{"formula": "LiBaAuBiAs", "sg": "P4/nmm", "xc": "phonons alone in r2SCAN, at 300 K", "mean free path of conduction electrons at room temperature with the r2SCAN meta-GGA [nm]": 8.5}
{"formula": "RbNbO3", "sg": "R3m", "xc": "G0W0 with the Bethe-Salpeter equation (from r2SCAN)", "remark": "estimated for the indirect exciton, with the direct one at 4.44 eV", "calculated optical bandgap at the G0W0/BSE level [eV]": 3.60}
{"formula": "RbIO3", "sg": "Cc", "xc": "r2SCAN meta-GGA", "net magnetization [Bohr magnetons per atom]": 0.00}
{"formula": "Li2TiO3", "sg": "C2/m", "xc": "HSE06 hybrid DFT", "formation energy per atom [eV atom⁻¹]": -2.75, "experimental value": "Li2TiO3 (C2/c): formation enthalpy = -1670.7 kJ/mol (298.15 K)"}
{"formula": "AuCu3-type Pd3Sc", "xc": "DFT (PBEsol)", "mass per unit volume [g/cm3]": 9.857, "average nearest-neighbour interatomic distance [angstrom]": 2.789, "unit-cell edge length a [angstrom]": 3.944, "average nearest-neighbor distance at the 12-coordinate Sc site [angstrom]": 2.789, "experimental value": "a = 3.982 Å (diffraction)"}
{"formula": "Zr2MnN3", "sg": "Immm", "xc": "r2SCAN meta-GGA", "mass per unit volume [g/cm3]": 6.98, "formation energy ΔEcp relative to the most competing phases [meV per atom]": 65, "energy of cohesion [eV atom⁻¹]": 6.28, "D(EF) [per eV per atom]": 0.28}
{"formula": "TiSeBr", "sg": "P2_1/m", "xc": "r2SCAN+rVV10", "area-normalized exfoliation energy [meV/Å²]": 17.4}
{"formula": "Ag2PdCl5", "sg": "P-1", "xc": "HSE06 hybrid DFT", "calculated direct gap Eg^dir [eV]": 1.03}
{"formula": "MgCdCl4", "sg": "P2/c", "case": "sheet, 1 layer", "xc": "DFT-LDA", "energy of cleavage [J/m^2]": 0.15}
{"formula": "InTlCs2F6", "sg": "C2/m", "xc": "HSE06 hybrid DFT", "calculated direct gap Eg^dir [eV]": 5.95}
{"formula": "Pb3SF4", "sg": "R-3m", "xc": "DFT (PBE)", "calculated direct gap Eg^dir [eV]": 2.25}
{"formula": "ordered Ge0.5Si0.5O2", "sg": "I-4", "xc": "DFT (PBEsol)", "calculated lowest direct bandgap [eV]": 4.803}
{"formula": "AgBaP7", "sg": "P2_1", "xc": "r2SCAN meta-GGA", "mass per unit volume [g/cm3]": 3.31, "formation energy ΔEcp relative to the most competing phases [meV per atom]": 51, "energy of cohesion [eV atom⁻¹]": 3.54}
{"formula": "NiSi3P4", "sg": "I-42m", "case": "+2% biaxial strain in the (001) plane, other dimensions held", "xc": "DFT (PBEsol)", "calculated lowest direct bandgap [eV]": 0.437}
{"formula": "NiCoAsP", "sg": "P3m1", "case": "1 + 1 superlattice", "xc": "SevenNet-0 (machine-learned potential)", "volume [Å^3/atom]": 13.0}
{"formula": "LiBi(TeO3)2", "sg": "Pc", "xc": "r2SCAN meta-GGA", "formation energy per atom [eV atom⁻¹]": -1.30}